At the GW (G0W0 from r²SCAN) level, antiperovskite Sr3SbN (Pm-3m, cubic) shows a theoretical least direct gap of 1.17 eV, a quasiparticle weight at valence top of 0.72, a quasiparticle weight at conduction bottom of 0.77, a theoretical band gap with spin-orbit coupling of 1.13 eV and a theoretical least direct gap with spin-orbit coupling of 1.13 eV. Measurements on it find a band gap of 1.15 eV (powder, diffuse reflectance).
At the DFT-HSE06 level, ordered Cd0.5Zn0.5Se (Pmn21, orthorhombic) shows a theoretical least direct gap of 1.85 eV and a theoretical band gap with spin-orbit coupling of 1.78 eV. As measured, Cd0.5Zn0.5Se (alloy, F-43m) has a band gap of 2.1 eV (experimental value quoted from Adachi's 2009 compilation).
At the DFT-HSE06 level, Sn3Ba4O10 (Cmce, orthorhombic) shows a theoretical least direct gap of 4.68 eV, a theoretical band gap with spin-orbit coupling of 4.66 eV and a theoretical least direct gap with spin-orbit coupling of 4.68 eV.
According to DFT-r2SCAN, double perovskite WCoBa2O6 has a theoretical least direct gap of 1.36 eV.
At the DFT-HSE06 level, ZnTl2RbBr5 (I4/mcm, tetragonal) shows a theoretical least direct gap of 3.81 eV, a theoretical band gap with spin-orbit coupling of 3.49 eV and a theoretical least direct gap with spin-orbit coupling of 3.49 eV.
According to r²SCAN+rVV10, TiBa2S4 (I4/mmm, tetragonal) has a theoretical least direct gap of 0.34 eV.
At the DFT-HSE06 level, layered perovskite Ti2Ca3O7 shows a theoretical least direct gap of 4.11 eV and a theoretical band gap with spin-orbit coupling of 4.06 eV. Measurements on it find a band gap of 3.94 eV (single crystal, 300 K, optical absorption).
According to DFT-HSE06, TiPaRbO5 (C2/c, monoclinic) has a theoretical least direct gap of 5.14 eV, a theoretical band gap with spin-orbit coupling of 4.86 eV and a theoretical least direct gap with spin-orbit coupling of 4.86 eV.
At the DFT-HSE06 level, WTaNa5Se8 (P-4, tetragonal) shows a theoretical least direct gap of 1.81 eV.
According to DFT-HSE06, Ga2Ba2O5 (Pbca, orthorhombic) has a theoretical least direct gap of 4.83 eV.
At the DFT-HSE06 level, AlMg2AgS4 (Pmn21, orthorhombic) shows a theoretical least direct gap of 3.88 eV, a theoretical band gap with spin-orbit coupling of 3.74 eV, a density of 2.92 g/cm³ and an energy above competing phases of -1 meV/atom.
At the DFT-HSE06 level, Al2CaSi2As2 (R-3m, rhombohedral) shows a theoretical least direct gap of 1.97 eV.